BiHMgSr [R-3m], element: Sr / PBEsol, harmonic, at constant volume / PBEsol harmonic phonon heat capacity CV at 298 K 82.8 J/(mol K)
4H-Ge / GGA-PBEsol / frequency of the lowest Γ-point optical mode (negative values denote imaginary frequencies) 42.42 1/cm / directionally averaged linear coefficient of thermal expansion (CTE) at 300 K 5.912 ppm/°C / linear thermal expansivity normal to the c-axis at 300 K 5.751 ppm/°C / linear thermal expansivity along c at 300 K 6.234 ppm/°C / average Grüneisen parameter at 300 K 0.715 / constant-pressure heat capacity at 300 K 23.21 J/(mol K) [experiment: Ge (Fd-3m): linear thermal expansion coefficient 5.92 10⁻⁶/K (300 K), linear thermal expansion coefficient 5.8 10⁻⁶/K (p-type), Grüneisen parameter 0.7 (single crystal, from expansion and compressibility); Ge (diamond cubic, Fd-3m): heat capacity 23.3 J/(mol K) (300 K); Ge (diamond, Fd-3m): linear thermal expansion coefficient 5.57 10⁻⁶/K]
LaSi2 [P6/mmm] / PBEsol with the coupling to phonons / electronic specific heat coefficient γ 10.95 mJ/(mol K²) [experiment: LaSi2 (ThSi2 type, I41/amd): Sommerfeld coefficient 6 mJ/(mol K²) (polycrystal)]
Al3Rh2Ru [P-3m1] / GGA-PBEsol / directionally averaged linear coefficient of thermal expansion (CTE) at 300 K 7.852 ppm/°C / average Grüneisen parameter at 300 K 1.824 / constant-pressure heat capacity at 300 K 134.58 J/(mol K) / entropy at 298.15 K 144.78 J/(mol K)
zircon-type LuO4P, at 12 GPa / GGA-PBEsol / frequency of the lowest Γ-point optical mode (negative values denote imaginary frequencies) 44.04 1/cm / directionally averaged linear coefficient of thermal expansion (CTE) at 300 K 2.046 ppm/°C / average Grüneisen parameter at 300 K 0.526 / constant-pressure heat capacity at 300 K 98.22 J/(mol K) / entropy at 298.15 K 94.92 J/(mol K) [experiment: LuO4P (I41/amd) at ambient pressure: heat capacity 99.72 J/(mol K) (298.15 K, fit to adiabatic and drop calorimetry), standard entropy 99.72 J/(mol K) (298.15 K, adiabatic calorimetry); LuO4P (zircon, I41/amd) at ambient pressure: linear thermal expansion coefficient 6.44 10⁻⁶/K (298 to 1273 K, average over axes, high-temperature XRD)]
CsYTe2 [R-3m] / GGA-PBEsol / frequency of the lowest Γ-point optical mode (negative values denote imaginary frequencies) 54.04 1/cm / directionally averaged linear coefficient of thermal expansion (CTE) at 300 K 16.18 ppm/°C / linear thermal expansivity normal to the c-axis at 300 K 14.05 ppm/°C / linear thermal expansivity along c at 300 K 20.44 ppm/°C / average Grüneisen parameter at 300 K 1.329 / constant-pressure heat capacity at 300 K 99.80 J/(mol K)
Ti2AlB2 [P-6m2] / r2SCAN, quasi-harmonic to first order, at constant pressure / constant-pressure heat capacity Cp at 300 K computed with the r2SCAN functional 90.0 J/(mol K)
Al2BeRh3 [P-3m1] / PET-OMAD-S (machine-learned potential) / directionally averaged linear coefficient of thermal expansion (CTE) at 300 K 9.379 ppm/°C / average Grüneisen parameter at 300 K 1.837 / constant-pressure heat capacity at 300 K 133.62 J/(mol K) / entropy at 298.15 K 147.36 J/(mol K)
CsTe4 [P2_1/c] / a learned potential, harmonic, on a structure that the potential relaxed and DFT didn't / upper-to-lower edge frequency ratio of the lowest phonon band gap (machine-learning potential, 1 if no gap) 1.22 / ZPE (MLIP) 15.0 meV/atom / MLIP vibrational entropy S_vib at 298 K 271.5 J/(mol K)
PY [Fm-3m] / GGA-PBEsol / directionally averaged linear coefficient of thermal expansion (CTE) at 300 K 8.930 ppm/°C / average Grüneisen parameter at 300 K 1.426 / constant-pressure heat capacity at 300 K 45.94 J/(mol K) / entropy at 298.15 K 54.76 J/(mol K)
NaSbSn [P6_3mc], temperature: 300 / PET-MAD, anharmonic (SCPH), at 300 K (on a structure that the potential relaxed and DFT didn't) / SCPH atomic volume at 300 K using a machine learning interatomic potential 32.93 A^3/atom / lattice vibrational entropy at T = 300 K (SCPH, ML force field) 139.5 J/(mol K)
AlCrO6W [P4_2nm] / r2SCAN+U, quasi-harmonic to first order, at constant pressure, with the electrons' part, if any / heat capacity at constant pressure at 300 K (r2SCAN+U) 157.5 J/(mol K)